At the GGA-PBEsol level, YGaSn in P6/mmm, No. 191 (keeping the PuGaSn lattice) shows a density of states within about 0.2 eV of the Fermi energy of 0.496 states/eV per atom.
According to r2SCAN+U, beta-FeSO<sub>4</sub> has a ρ of 3.53 g cm⁻³ and an energy relative to competing phases of -63 meV/atom. In the lab, FeSO4 (phase not stated) shows a density of 3.65 g/cm³.
According to r2SCAN+rVV10, F-43m TiCoSb(100) on P4mm BaTiO3(100), fit 3 has an interfacial work of separation of 1.88 J/m², a shortest distance across the interface of 1.79 angstrom and an interfacial dipole energy of -0.519 eV.
According to r²SCAN, BaPd2In in P63/mmc has a L* (CIELAB colour) of 74, a CIELAB red-green coordinate a* of 2, a colour coordinate b* of 4 and a colour coordinate C* (CIELAB) of 5.
At the r2SCAN+U level, BaFe<sub>8</sub>In<sub>4</sub>V<sub>2</sub>O<sub>24</sub> in P-3m1, No. 164 shows a net magnetization of 0.00 Bohr magnetons per atom.
At the r²SCAN level, β-ZnMoO<sub>4</sub> shows an average Zn vibrational frequency ω<sub>av</sub> of 162 cm-1, an average Mo vibrational frequency ω<sub>av</sub> of 276 cm-1 and an average O vibrational frequency ω<sub>av</sub> of 456 cm-1.
At the r²SCAN level, Ag<sub>5</sub>GaAl in Cmcm, No. 63 shows a nearest-neighbour bond length d(Ag–Ga) of 2.50 angstrom and a nearest-neighbour bond length d(Ag–Al) of 2.68 angstrom.
At the r²SCAN level, NaPO3NH3 in P63 shows a Kurtz–Perry effective second-harmonic generation coefficient d<sub>KP</sub> of 0.56 pm/V, a maximum SHG coefficient d for parallel pump and harmonic polarizations of 0.70 pm/V and a Miller coefficient of 0.198 pm/V.
According to r2SCAN+rVV10, RbNaNb<sub>2</sub>Se<sub>4</sub> in P6<sub>3</sub>/mmc, No. 194 has a shear modulus G of 44 GPa and a Young's modulus (Y) of 108 GPa.
According to r²SCAN, the Sn(3d) photoemission peak of TiSn<sub>3</sub>O<sub>8</sub> in Immm, No. 71 (reference: white tin, in space group 141) has an E<sub>B</sub> measured from E<sub>VBM</sub> of 484.61 eV, a core-level shift of -0.29 eV, an initial-state contribution to the core-level shift of -2.02 eV and a screening contribution to the core-level shift of 1.73 eV.
According to r²SCAN, BaMg4In8 in I4/mmm has an average QTAIM charge of Ba of 1.18 e, an average QTAIM charge of Mg of 1.41 e and an average QTAIM charge of In of -0.85 e.
According to SCAN+rVV10, Y<sub>4</sub>AuCd in P4/mmm, No. 123 has a V/N of 27.4 Å^3/atom.
At the HSE06+D3 level, SrPo in Fm-3m shows a V/N of 37.6 Å^3/atom. Measurements on SrPo (Fm-3m) find a volume of 39.23 Å³/atom (diffraction).
According to HSE06, Zr<sub>2</sub>AgCu in P4mm, No. 99 has a lowest zone-center optical phonon frequency (negative if imaginary) of 123.7 cm-1.
At the SCAN level, BaMoO6P in P312, no. 149 shows a net magnetization of 0.11 Bohr magnetons per atom.
According to r²SCAN, CaLaY2In4 in R-3m has an electric field gradient (EFG) V<sub>zz</sub> at calcium nuclei of 0.77 ×10²¹ V/m², an asymmetry parameter η of the Ca EFG tensor of 0.00, a modulus of the calcium nuclear quadrupole coupling e²Qq/h of 0.756 MHz, a highest-frequency Ca NQR line of 0.162 MHz, an electric field gradient (EFG) V<sub>zz</sub> at lanthanum nuclei of -3.39 ×10²¹ V/m² and an asymmetry parameter η of the La EFG tensor of 0.00.
At the r²SCAN level, Pd3Zn4 in R-3m shows an ε<sub>2</sub> at 0.5 eV excluding the intraband (Drude) term of 114, an ε<sub>2</sub> at 0.75 eV excluding the intraband (Drude) term of 41, an ε<sub>2</sub> at 1 eV excluding the intraband (Drude) term of 18, an ε<sub>2</sub> at 1.25 eV excluding the intraband (Drude) term of 15, an ε<sub>2</sub> at 1.5 eV excluding the intraband (Drude) term of 8.3 and an ε<sub>2</sub> at 2 eV excluding the intraband (Drude) term of 7.5.
At the r²SCAN level, ScRu4Ge3 in I4/mmm shows a shear modulus G of 91.4 GPa, a Young's modulus (Y) of 240 GPa, a Poisson's ratio σ of 0.32, a ρ of 9.86 g cm⁻³, a bulk modulus B of 217 GPa and a Ranganathan–Ostoja-Starzewski anisotropy index of 0.51.
According to r2SCAN+rVV10, the (001) facet of RbLiBr<sub>2</sub> in Cmcm, No. 63 (top layer half a plane of RbLiBr, then Br) has a surface energy of 0.28 J/m².
At the r²SCAN level, La<sub>2</sub>Ti<sub>4</sub>O<sub>11</sub> in P6<sub>3</sub>, No. 173 shows a formation energy from the elements of -3.43 eV/atom.
According to r²SCAN, Na<sub>3</sub>EuF<sub>6</sub> in R-3, No. 148 has a nearest-neighbour bond length d(Na–F) of 2.22 angstrom and a nearest-neighbour bond length d(Eu–F) of 2.24 angstrom.
According to r2SCAN+rVV10, AuBi<sub>2</sub>As in R-3m, No. 166 has an Au-5d N(E<sub>F</sub>) per eV per Au atom of 0.085, a Bi-6s N(E<sub>F</sub>) per eV per Bi atom of 0.024, a Bi-6p N(E<sub>F</sub>) per eV per Bi atom of 0.55, an As-4s N(E<sub>F</sub>) per eV per As atom of 0.058 and an As-4p N(E<sub>F</sub>) per eV per As atom of 0.29.
At the r2SCAN-L level, Ca<sub>2</sub>Ga<sub>3</sub>Ge in Cm, No. 8 shows a V/N of 21.2 Å^3/atom.
At the r2SCAN+rVV10 with HSE06 band edges level, a Ba dopant on a Cs site in CsTbZnSe<sub>3</sub> in Cmcm, No. 63 (growth conditions giving the lowest defect formation energy) shows a defect formation energy at the valence band maximum (q = +1) of -1.05 eV and a defect formation energy at the valence band maximum (q = -1) of 4.25 eV.